## rock-salt LaS [Fm-3m], at 2 GPa
GGA-PBE results
density of states within about 0.2 eV of the Fermi level: 0.556 states/eV per atom
mean Fermi velocity: 7.222 10⁵ m/s
Drude plasma energy (mean over directions): 5.844 eV
resistivity times mean free path, ρλ (mean over directions): 11.19 10⁻¹⁶ Ω m²

## stishovite (silicon dioxide) [P4₂/mnm], +1% uniaxial strain along [110]
GGA-PBEsol results
lattice constant a: 4.219 Å
lattice constant c: 2.672 Å
density: 4.195 g/cm³
mean distance to the nearest neighbour: 1.765 Å
shortest distance from Si to its first shell of neighbours: 1.762 Å
longest distance from Si to its first shell of neighbours: 1.838 Å
experiment: unstrained SiO2 (stishovite, P42/mnm): a = 4.179, c = 2.665 Å (298 K, X-ray diffraction), density = 4.29 g/cm³ (from X-ray cell)

## ordered AlTe₀.₂₅Se₀.₅S₀.₂₅ [P3m1], +0.75% shear strain between [1-100] and [11-20]
PBE+D3(BJ) results
hole mass (harmonic mean over directions): 0.323 m_e
energy relative to the unstrained cell: 0.148 meV/atom
shear stress: 0.250 GPa

## AlNi₆Ta [P4/mmm]
r²SCAN results
energy of formation: -0.41 eV/atom

## KSeO₃ [P321]
diffusion Monte Carlo on cohesion (with LDA's fixed nodes) results
cohesive energy by diffusion Monte Carlo: 3.42 eV per atom

## cubic molybdic oxide
r2SCAN+U results
calculated band gap: 0.31 eV
experiment: MoO3 (orthorhombic layer structure, Pbnm, Pnma): band gap = 3.05 eV (298 K)

## matlockite-type strontium fluoride chloride
r²SCAN results
density: 3.98 g/cm³
energy above competing phases: -62 meV/atom

## zinc blende boron phosphide, -0.75% biaxial strain in the (110) plane
GFN1-xTB (tight binding) results
volume: 11.8 Å³/atom
experiment: unstrained BP (F-43m): volume = 11.68 Å³/atom (diffraction)

## Mo₃Nb [Fm3̄m]
PET-OMAD-S (machine-learned potential) results
volume: 15.8 Å³/atom

## CsYZnTe3 [Cmcm]
r2SCAN+rVV10 results
density-of-states mass of the electrons: 1.16 mₑ
electron mass in the lightest direction: 0.23 mₑ
electron mass in the heaviest direction: 4.83 mₑ
electrons' distance to the next band at their edge: 0.43 eV
density-of-states mass of the holes: 0.75 mₑ
hole mass in the lightest direction: 0.19 mₑ

## B2 LuAu [Pm-3m]
PET-MAD-S 1.6 (machine-learned potential) results
volume: 21.3 Å³/atom
experiment: volume = 21.35 Å³/atom (diffraction)

## HfUBa₂O₆ [Fm3̄m]
r²SCAN results
density: 8.13 g/cm³
energy above competing phases: 26 meV/atom
cohesive energy: 6.80 eV/atom

## paraelectric lithium tantalate
HSE results
remark: without LO-TO splitting
top optical phonon: 931 cm-1

## Bi₃SbSe₂Te₄ [Pm], atomically thin sheet, 1 layer
MACE-MPA-0+D3(BJ) (machine-learned potential) results
cleavage energy: 0.45 J/m2

## ordered WS₁.₅Se₀.₅ [Cm], atomically thin sheet, 2 layers
PET-OMAD-S+D3(BJ) (machine-learned potential) results
cleavage energy: 0.95 J/m2

## wurtzite gallium(III) phosphide [P6₃mc], +1.5% biaxial strain in the (0001) plane, other dimensions held
GGA-PBEsol results
remark: doubtful
static permittivity: 12.7
experiment: unstrained GaP (zincblende, F-43m): static permittivity = 11.1 (300 K)

## BaKGeP₂ [Fmmm]
an independent-particle absorption spectrum (r2SCAN+rVV10, shifted to HSE06's gap) results
limiting solar efficiency of a film 50 nm thick: 18.5 %
birefringence at 589 nm: 0.562
refractive index at 589 nm: 2.51
calculated height of the onset of absorption above the band gap: 0.15 eV

## magnesium tetrahydroaluminate [P3̄m1], atomically thin sheet, 1 layer
PBEsol+D3(BJ) results
cleavage energy: 0.49 J/m2

## VLiF₃ [R3̄]
r2SCAN+U results
net moment: 0.00 μB/atom

## strontium sulphide [Fm3̄m], on the lattice of CaS
GGA-PBE results
remark: without LO-TO splitting
top optical phonon: 245 cm-1
experiment: unstrained SrS (NaCl type, Fm-3m): zone-centre TO phonon = 194 cm⁻¹

## PtK₂P₂ [Cmcm]
r²SCAN results
density: 4.21 g/cm³
cohesive energy: 3.49 eV/atom

## PdGeS [Cc]
r2SCAN+rVV10 results
density: 6.43 g/cm³
energy above competing phases: 57 meV/atom
cohesive energy: 4.32 eV/atom

## Bi2S3 [R-3m], sheet, 2 layers
PBE+D3(BJ) results
cleavage energy: 0.35 J/m2

## PbS2O7 [C2/c]
r2SCAN+rVV10 results
density: 4.82 g/cm³
energy above competing phases: 28 meV/atom
cohesive energy: 4.37 eV/atom

## ordered InSe₀.₅S₀.₅ [Pmn2₁]
GGA-PBE results
static permittivity: 16.2

## RhAgMg₂ [Fm3̄m]
GGA-PBEsol results
bulk modulus: 99 GPa

## Au2Na [Fd-3m], on the lattice of Au2Pb
GGA-PBE results
density of states within about 0.2 eV of the Fermi level: 0.266 states/eV per atom

## TaHfC₂ [P4/mmm]
GGA-PBE results
calculated band gap: 0.00 eV

## ZnKSb [P6₃/mmc]
r2SCAN+rVV10 results
hole mass in the heaviest direction: 3.73 mₑ
holes' distance to the next band at their edge: 0.00 eV
electrons' least distance to the next band, among the states near their edge: 0.00 eV
holes' least distance to the next band, among the states near their edge: 0.00 eV
mean mass of the heavier carrier: 0.34 mₑ
contrast between the electrons' and the holes' directions: 1.0

## ordered MnTe₀.₇₅Se₀.₂₅ [I4̄2m]
r²SCAN results
density: 4.78 g/cm³
cohesive energy: 3.45 eV/atom

## thallium(I) perrhenate [I4̄2m]
r²SCAN results
volume: 20.4 Å³/atom
experiment: TlReO4 (P21/c): volume = 18.22 Å³/atom (diffraction)

## AlGa₂Ru₂ [I4/mmm]
r²SCAN results
density: 8.94 g/cm³
energy above competing phases: 57 meV/atom
cohesive energy: 4.86 eV/atom
states at Fermi level: 0.35 per eV per atom